Calculated properties

## thortveitite-type scandium disilicate, Co atom occupying a Sc lattice site (CoSc)
r²SCAN with HSE06 band edges results
charge-state transition level (0/+1) referenced to the VBM: 1.01 eV
donor ionization energy (0/+1): 5.38 eV

## ZnInGaTe<sub>2</sub>S<sub>2</sub> (P1, #1)
PBE0 results
computed E<sub>g</sub>: 2.59 eV

## HfRuIrAl (F-43m, #216), uniaxial strain ∥ [111]: +2%
vdW-DF2 results
lowest zone-center optical phonon frequency (negative if imaginary): 143.9 cm⁻¹

## TaNbV<sub>2</sub>O<sub>6</sub> (R3, #146)
r²SCAN+U results
effective mass of electrons: 3.90 mₑ

## ScAsS (P4/nmm, #129)
r²SCAN+rVV10 results
formation energy from the elements: -1.56 eV per atom

## TeBi<sub>2</sub> (P-3m1, #164), pressurized to 1 GPa
optB88-vdW results
computed E<sub>g</sub>: 0.00 eV

## Sc<sub>2</sub>InN<sub>3</sub> (Immm, #71)
r2SCAN results
volume per atom: 11.9 Å³/atom

## YCrSeO6 (P-31c), at 600 K
r²SCAN+U results
phonon frequency below which 50% of the heat is carried: 93 cm⁻¹
phonon frequency below which 90% of the heat is carried: 288 cm⁻¹

## Ca<sub>3</sub>SiO<sub>5</sub> (tricalcium silicate) (P6<sub>3</sub>mc, #186), free holes
HSE06 + spin-orbit coupling results
Seebeck coefficient at 900 K and a carrier concentration of 1e+18 cm⁻³: 747 μV/K
Seebeck coefficient at 900 K and a carrier concentration of 1e+19 cm⁻³: 548 μV/K
Seebeck coefficient at 900 K and a carrier concentration of 1e+20 cm⁻³: 349 μV/K
Seebeck coefficient at 900 K and a carrier concentration of 1e+21 cm⁻³: 140 μV/K

## Ba<sub>2</sub>CaAu<sub>4</sub>Ga<sub>3</sub> (P-4m2, #115)
r2SCAN results
Ba-site V<sub>zz</sub>: 4.19 ×10²¹ V/m²
asymmetry parameter of the electric field gradient at Ba: 0.96
size of the Ba NMR quadrupolar coupling C<sub>Q</sub>: 23.9 MHz
highest nuclear quadrupole resonance frequency of barium: 13.7 MHz
Ca-site V<sub>zz</sub>: 2.74 ×10²¹ V/m²
asymmetry parameter of the electric field gradient at Ca: 0.00

## Re (0001)/LaInO<sub>3</sub> (001) interface
r²SCAN+rVV10 with HSE06 band edges results
Φ<sub>Bn</sub>: 1.30 eV

## RuCo<sub>2</sub>Ni<sub>2</sub>RhAl<sub>6</sub> (Pmm2, #25)
BLYP results
net magnetization: 0.06 μB per atom

## colquiriite-type LiCaGaF<sub>6</sub>, 300 K
r2SCAN results
phonon frequency below which 50% of the heat is carried: 62 cm⁻¹
phonon frequency below which 90% of the heat is carried: 170 cm⁻¹

## Ca<sub>2</sub>SnO<sub>2</sub>S<sub>2</sub> (C2/m, #12), 300 K
r2SCAN results
phonon thermal conductivity: 3.6 W/mK
k<sub>L</sub> (no isotope scattering): 3.7 W/mK
phonon thermal conductivity κ<sub>ph</sub> in grains of size 100 nm: 2.8 W/mK
phononic thermal diffusivity: 1.8 mm²/s
volumetric heat capacity at constant volume: 1.97 MJ/(m³ K)
heat-capacity-weighted anharmonic linewidth (% of frequency): 2.8

## Rb3YU2S6 (C2/m)
r²SCAN+rVV10 results
net magnetization: 0.50 μB per atom

## Pa2O5H2 (Cmmm)
r2SCAN results
distance to the convex hull: 75 meV/atom
E<sub>coh</sub>: 6.43 eV per atom
mass density: 6.91 g/cc
formation energy with SOC: -2.940 eV per atom

## AgHg<sub>2</sub>GaTe<sub>4</sub> (I-42m, #121)
PET-OMAD-S+D3(BJ) (machine-learned potential) results
stiffness matrix element C44: 19.99 GPa
Poisson's ratio (Hill): 0.369
polycrystalline longitudinal sound velocity: 3.026 km/s
speed of sound (shear waves, polycrystal): 1.378 km/s
Θ<sub>D</sub> (elastic): 147.2 K

## C10H4O4Pb (P-1)
r²SCAN+rVV10 shifted to the HSE06 gap results
real part of the refractive index at 589 nm with the electric field 50° off the a axis: 1.67
589 nm refractive index along an indicatrix axis inclined at 6° to b: 2.03
RI at 589 nm (39° from the c axis): 2.22

## NaYIn2Br6 (R3)
PET-OMat-S (machine-learned potential) results
stiffness matrix element C44: 6.69 GPa
Poisson's ratio (Hill): 0.328
polycrystalline longitudinal sound velocity: 2.353 km/s
speed of sound (shear waves, polycrystal): 1.190 km/s
Θ<sub>D</sub> (elastic): 120.0 K

## WSb2O6 (Aea2)
r2SCAN results
computed E<sub>g</sub>: 2.03 eV
experiment: WSb2O6 (P-1): band gap 2.42 eV (nanostructure, UV-vis absorption edge of a suspension)

## Fe<sub>6</sub>CoGe (P4/mmm, #123)
r2SCAN results
average Fe Bader charge: 0.11 e
average Co Bader charge: -0.19 e
average Ge Bader charge: -0.45 e

## Rh<sub>2</sub>MoO<sub>6</sub> (P4<sub>2</sub>/mnm, #136), (001) facet, terminated by half a layer of MoO<sub>2</sub>, with 2 O beneath
r2SCAN results
shift of the outer Mo atoms toward the vacuum, relative to the slab midplane: -0.33 Å

## WAg<sub>5</sub> (R32, #155)
HISS results
stiffness matrix element C33: 191.6 GPa
stiffness matrix element C44: 16.11 GPa
Poisson's ratio (Hill): 0.370
polycrystalline longitudinal sound velocity: 3.838 km/s
speed of sound (shear waves, polycrystal): 1.741 km/s
Θ<sub>D</sub> (elastic): 227.1 K

## Na<sub>2</sub>PmYTe<sub>4</sub> (P2/m, #10)
r²SCAN+rVV10 results
effective electron mass in the b direction: 0.41 mₑ
electron effective mass in a direction tilted 2 degrees from the a axis: 0.44 mₑ
electron effective mass at 2° from the normal to the ab plane: 0.63 mₑ

## IrSbS (Pca2<sub>1</sub>, #29)
r2SCAN results
optical dielectric constant calculated with r2SCAN: 14.24

## GaAsO<sub>4</sub> (gallium arsenate) (C222<sub>1</sub>, #20), free holes
r²SCAN + spin-orbit coupling results
remark: The holes are so heavy that they may hop rather than move in bands, which the calculation assumes
Seebeck coefficient at 600 K and a carrier concentration of 1e+18 cm⁻³: 834 μV/K
Seebeck coefficient at 600 K and a carrier concentration of 1e+19 cm⁻³: 636 μV/K
Seebeck coefficient at 600 K and a carrier concentration of 1e+20 cm⁻³: 438 μV/K
Seebeck coefficient at 600 K and a carrier concentration of 1e+21 cm⁻³: 242 μV/K

## C<sub>14</sub>H<sub>14</sub>MoO<sub>6</sub> (P-1, #2)
HSE06 results
computed E<sub>g</sub>: 3.47 eV

## TlWSbO<sub>6</sub> (Ima2, #46)
r2SCAN results
Tl-site V<sub>zz</sub>: 5.29 ×10²¹ V/m²
asymmetry parameter of the electric field gradient at Tl: 0.12
W-site V<sub>zz</sub>: 27.8 ×10²¹ V/m²
asymmetry parameter of the electric field gradient at W: 0.25
Sb-site V<sub>zz</sub>: -4.41 ×10²¹ V/m²
asymmetry parameter of the electric field gradient at Sb: 0.42

## PbPaVO5 (C2/c)
r2SCAN results
distance to the convex hull: 144 meV/atom
E<sub>coh</sub>: 6.23 eV per atom
mass density: 7.30 g/cc
formation energy with SOC: -2.699 eV per atom

## CaSn<sub>2</sub>O<sub>5</sub> (P-1, #2)
r2SCAN results
rms displacement of Ca along the a axis at 298 K: 0.084 Å
square root of the b-axis mean-square displacement of Ca at 298 K: 0.082 Å
298 K rms displacement ⟨u_c²⟩^(1/2) of calcium atoms: 0.092 Å
rms displacement of Sn along the a axis at 298 K: 0.062 Å
square root of the b-axis mean-square displacement of Sn at 298 K: 0.068 Å
298 K rms displacement ⟨u_c²⟩^(1/2) of tin atoms: 0.068 Å

## Tl(IO<sub>3</sub>)(SeO<sub>4</sub>) (P2<sub>1</sub>, #4)
r²SCAN+rVV10 results
bulk modulus B: 38 GPa

## Rb<sub>2</sub>OsOCl<sub>5</sub> (I4mm, #107)
r²SCAN+rVV10 results
magnitude of the Os spin magnetic moment with spin-orbit coupling: 0.33 Bohr magnetons
magnitude of the O spin magnetic moment with spin-orbit coupling: 0.29 Bohr magnetons